Calculated properties

cubic SrRuO₃ in Pm3̄m, #221
functional: DFT (r2SCAN)
plasma frequency: 4.13 eV
r.m.s. Fermi speed: 5.85 ×10⁵ m/s
ρ·λ: 16.8 ×10⁻¹⁶ Ω m²
degree of transport spin polarisation: -60 %
observed: SrRuO3 (Pnma): plasma energy = 3.41 eV (film, Drude-Lorentz fit to ellipsometry)

γ-CuMoO₄ in P1̄, #2
functional: r²SCAN shifted to the HSE06 gap
real part of the refractive index at 589 nm with the electric field 29° off the b axis: 2.11
refractive index at 589 nm in a direction 29° from the a axis: 2.28
n (λ = 589 nm, E at 61° to c): 2.42

Ba₂WO₃F₄ in Cc, #9, at 300 kelvin
functional: DFT (r2SCAN)
cubic anharmonicity of the forces at classical thermal amplitudes as a percentage of the harmonic term: 17
percent of heat-carrying phonon scattering due to four-phonon processes: 12
percentage contribution of tunneling to thermal conductivity: 26

FeCoAl₂(112) in I4/mmm, #139, FeCoAl₂-terminated, with FeCoAl₂ beneath
functional: DFT (r2SCAN)
half the trace of the surface stress tensor (tensile positive): 1.7 N/m

LaMn₂GeP in I4mm, #107, La 3d core level, reference: fcc lanthanum, in space group 225
functional: DFT (r2SCAN)
initial-state contribution to the core-level shift: -0.15 eV

LiAcAsH in P4/nmm, #129
functional: DFT (r2SCAN)
average Bader charge of Li: 0.86 e
average Bader charge of Ac: 1.88 e
average Bader charge of As: -2.02 e
average Bader charge of H: -0.72 e

41.8In₂O₃–58.2SnO₂ glass (mol%)
functional: DFT (r2SCAN)
remark: a learned potential made the glass
static k value: 16.010

RbLiSeF₆ in P312, #149
functional: DFT (r2SCAN)
average Bader charge of Rb: 0.94 e
average Bader charge of Li: 0.92 e
average Bader charge of Se: 2.33 e
average Bader charge of F: -0.70 e

Ta₂Ru₃Co₃ in P4mm, #99, Pt substitutional on Co (next to 4 Co, 4 Ru and 4 Ta), substituted fraction x = 1/12
functional: DFT (PBEsol)
substitution energy: -0.95 eV

CsCl₅ in C2/m, #12
functional: hybrid DFT (HSE06)
computed minimum vertical gap between the valence and conduction bands: 3.60 eV
computed fundamental gap including spin–orbit effects: 3.50 eV

K3Tl3MgBr8 in R-3m
functional: r²SCAN+rVV10
shortest Mg–Br bond length: 2.72 angstrom
shortest K–Br bond length: 3.21 angstrom
shortest Tl–Br bond length: 3.28 angstrom

Ti₅Si in R32, #155, C interstitial
functional: DFT (r2SCAN)
binding energy for single-C insertion: 0.42 eV
effective volume of one added carbon atom: 6.9 Å3
net spin moment change of the simulation cell after inserting one carbon atom: 0.00 μB

ZrCl₃ in C2/m, #12, at 300 kelvin
functional: r²SCAN+rVV10
lattice heat conductivity: 2.2 W/(m·K)
κ_L (isotopically pure): 2.3 W/(m·K)
lattice contribution to the thermal conductivity with 100 nm grains: 1.7 W/(m·K)
thermal diffusivity α (lattice only): 1.5 mm²/s
heat capacity at constant volume (C_v): 1.51 MJ/(m³ K)
specific-heat-weighted anharmonic phonon linewidth in percent of frequency: 2.1

hexagonal perovskite BaNiO₃, O 1s core level
functional: r²SCAN+U
binding energy below the valence band edge: 527.79 eV

MgPt₅Al₂ in I4/mmm, #139
functional: PET-OMat-S (machine-learned potential)
Hill-averaged shear modulus G_H: 74.07 GPa
modulus of elasticity (Hill average): 194.8 GPa
single-crystal elastic constant C11: 256.0 GPa
single-crystal elastic constant C12: 133.4 GPa
single-crystal elastic constant C13: 140.7 GPa
single-crystal elastic constant C33: 234.7 GPa

Mg₂STe in P3m1, #156, ε_biax = +0.75% in the (0001) plane
functional: DFT (LDA)
computed bandgap: 1.39 eV

Ta2CoNiIr2Zn2 in P-4m2
functional: DFT (r2SCAN)
volume dependence of the magnetic moment, ∂ln m/∂ln V: 1.02
inverse volume compressibility: 232 GPa

HfAu₆Zn in C2/m, #12
functional: DFT (r2SCAN)
principal component of the electric field gradient at the hafnium site: 3.97 ×10²¹ V/m²
unsigned quadrupole coupling constant (QCC) of Hf: 324 MHz
principal component of the electric field gradient at the zinc site: -2.69 ×10²¹ V/m²
Zn-site field-gradient asymmetry parameter: 0.50

VFe₂Pt₃ in P4/mmm, #123
functional: DFT (r2SCAN)
size of the spin moment per vanadium atom with spin-orbit interaction included: 0.00 μB
size of the spin moment per iron atom with spin-orbit interaction included: 3.28 μB
total spin moment M_spin with spin–orbit coupling (SOC): 0.00 μB per formula unit

BiSb₃Te₆ in Cm, #8
functional: HSE06 with spin–orbit coupling
lowest principal conductivity over scattering time at room temperature without doping: 0.059 ×10¹⁸ per Ω m s
lowest principal conductivity over scattering time at 600 K without doping: 0.67 ×10¹⁸ per Ω m s
lowest principal conductivity over scattering time at 900 K without doping: 1.9 ×10¹⁸ per Ω m s

CsSr2PaO5 in Immm
functional: DFT (r2SCAN)
principal component of the electric field gradient at the cesium site: 13.8 ×10²¹ V/m²
Cs-site field-gradient asymmetry parameter: 0.13
unsigned quadrupole coupling constant (QCC) of Cs: 1.15 MHz
position of the highest-frequency peak in the cesium NQR spectrum: 0.245 MHz
principal component of the electric field gradient at the strontium site: 6.65 ×10²¹ V/m²
Sr-site field-gradient asymmetry parameter: 0.12

NbP (101) on top of RbGeI₃ (110)
functional: r²SCAN+rVV10
shortest distance across the interface: 2.38 angstrom
interfacial dipole shift: -1.09 eV

ZnTiO3 in Imma
functional: r²SCAN+U
enthalpy of formation: -2.67 eV atom⁻¹
observed: ZnTiO3 (R-3): formation enthalpy = -309.1 kcal/mol (298 K)

Hf₃C₂P in P6₃/mmc, #194
functional: DFT (r2SCAN)
enthalpy of formation: -1.20 eV atom⁻¹